First-principles data

We ran r²SCAN+rVV10 on LaThI6 [No. 87] and found that its net magnetization is 0.00 μB per atom. When SrBe2N2 [No. 140] is calculated with r²SCAN, of the electrons alone, at long wavelengths, the optical index n is 2.158 and the linear birefringence is 0.028. When rock-salt strontium telluride is calculated with HSE06, the calculated minimum vertical band gap is 3.231 eV. Experimentally, SrTe (Fm-3m) has a smallest direct gap of 3.6 eV (optical spectroscopy). We ran HSE06 on Nb3O7F [No. 35] and found that its calculated Eg^dir is 4.31 eV. We ran HSEsol on PbTiO3 [P4mm] (at 8 GPa) and found that its calculated energy band gap is 2.65 eV. When CePt2Sn2 [No. 129] is calculated with r2SCAN (remark: the magnetic order is undecided), the maximum atomic magnetic moment μ_max is 1.05 μ_B and the absolute spin polarisation at the Fermi level is 8 %. We ran EAM (force field) on TaNi2 [I4/mmm] (+1% uniaxial strain along [110]) (remark: doubtful: it relaxed to a cell whose proportions differ from the given one's by over 8%) and found that its strain energy is 0.607 meV atom⁻¹ and its longitudinal stress in uniaxial tension (+) or compression (−) is 1.605 GPa. When K2FeO4 [C2/m] is calculated with r2SCAN, the calculated Eg^dir is 1.78 eV.